Simulation summary

Within r2SCAN meta-GGA, calcium fluoride (CaF2) (No. 62) is found to have a crystal density (300 K) of 3.45 g/cm^3, a bulk modulus K0 in the static approximation of 85 GPa, a K(T = 0 K) of 80 GPa, a K(T = 300 K) of 75 GPa, a Cp at 300 K of 67.5 J/(mol K) and a gravimetric heat capacity (T = 300 K) of 0.864 J g⁻¹ K⁻¹. When it is measured, the bulk modulus is 74.5 GPa (PbCl2 type). When CaF2 (fluorite, Fm-3m) is measured, the density is 3.2 g/cm³ and the heat capacity is 67.03 J/(mol K) (298 K). 1T-platinum disulfide (PtS2) (No. 164) was studied in r²SCAN+rVV10, where its crystal density (300 K) equals 7.59 g/cm^3, its bulk modulus K0 in the static approximation equals 24 GPa, its K(T = 0 K) equals 23 GPa, its K(T = 300 K) equals 21 GPa, its Cp at 300 K equals 65.7 J/(mol K) and its gravimetric heat capacity (T = 300 K) equals 0.253 J g⁻¹ K⁻¹. As measured, PtS2 (P-3m1) has a density of 7.85 g/cm³ (hexagonal, 298 K) and a heat capacity of 65.9 J/(mol K) (298.15 K). h-gallium telluride (GaTe) was studied in r²SCAN+rVV10, where its crystal density (300 K) equals 5.33 g/cm^3, its bulk modulus K0 in the static approximation equals 23 GPa, its K(T = 0 K) equals 22 GPa, its K(T = 300 K) equals 20 GPa, its Cp at 300 K equals 48.0 J/(mol K) and its gravimetric heat capacity (T = 300 K) equals 0.243 J g⁻¹ K⁻¹. Experiment gives GaTe (C2/m) a bulk modulus of 30 GPa (lattice constants under pressure) and a heat capacity of 49.4 J/(mol K) (298 K). Experiment gives GaTe (monoclinic, C2/m) a density of 5.44 g/cm³.